DFT results

crystal; space group; case; measured; method; remark; net moment [μB per atom]
HgCdTe2; Pbam; -; -; HSE06+D3; -; 0.00
K2Os3O5Cl7; C2/c; -; -; r2SCAN; -; 0.00
rhombohedral Ti₂W₃Al; #166; -; -; r2SCAN; -; 0.11
orthorhombic ordered V₅Ge₁.₅Si₁.₅; #42; -; -; r2SCAN; -; 0.00
triclinic CsHg₂VCl₈; #2; -; -; r2SCAN+rVV10; -; 0.00
clinopyroxene CaMnSi₂O₆; -; -; -; r2SCAN+U; -; 0.00
Co4AgAl5; P4/mmm; -; -; r2SCAN; -; 0.00
rhombohedral AgRhS₂; #166; -; -; r2SCAN+rVV10; -; 0.00
cubic Be₄PoTe₃; #215; -; -; HSE06+D3; -; 0.00
Cs2RuBr5Cl; I4mm; -; -; r2SCAN+rVV10; -; 0.00
tetragonal Ag₁₅GaBP₁₅N₃₂; #82; -; -; r2SCANh; -; 0.00
rhombohedral FeC₄O₄·2H₂O; #148; -; -; r2SCAN+U+rVV10; -; 0.09
orthorhombic Sc₃SiC; #63; -; -; r2SCAN; -; 0.23
cubic VCoSb; #216; spins parallel; VCoSb (C1_b half-Heusler, F-43m): saturation moment per atom = 0.06 μB; r2SCAN; -; 0.33
Co3IrPd4; R-3m; -; -; r2SCAN; the magnetic order is undecided; 1.06
monoclinic MgCr₂ZrTe₅; #12; -; -; r2SCAN+rVV10; -; 0.73
Ru2WReO8; Pnn2; -; -; r2SCAN; -; 0.00
cubic MnSn₄; #229; -; -; PBEsol+SOC; -; 0.66
tetragonal V₅Ge₂As; #140; -; -; r2SCAN; -; 0.00
tetragonal AgMn₂SnSe₄; #121; -; -; r2SCAN+rVV10; -; 1.13
monoclinic Ti₂W₂C₃; #12; -; -; r2SCAN; -; 0.00
tetragonal ordered Mg₀.₅Zn₀.₅Co; #139; -; -; r2SCAN; the magnetic order is undecided; 0.67
tetragonal BaFeBr₄; #98; -; -; r2SCAN+U+rVV10; -; 0.00
FeNi2; P-3m1; -; FeNi2 (alloy, Fm-3m): saturation moment per atom = 1.444 μB (2 K, SQUID); PBEsol; -; 1.24
cubic RhHgTl₃; #221; -; -; r2SCAN+rVV10; -; 0.00
triclinic Co₉Ti₃Si₁₆B₂O₅₀; #2; -; -; r2SCAN+U+rVV10; the magnetic order is undecided; 0.34
orthorhombic CrGa; #63; -; -; PBEsol; -; 0.41
hexagonal SnNi₅; #189; -; -; PBEsol+SOC; -; 0.03
tetragonal VMn₂Ge; #123; +2.4% biaxial strain in the (100) plane, other dimensions held; -; LDA; -; 0.22
HfN; P63/mmc; -; -; r2SCAN; -; 0.00
Sc3Ru2Zn; P4/mmm; -; -; revTPSS; -; 0.00
cubic CdO₂; -; -; -; r2SCAN; -; 0.00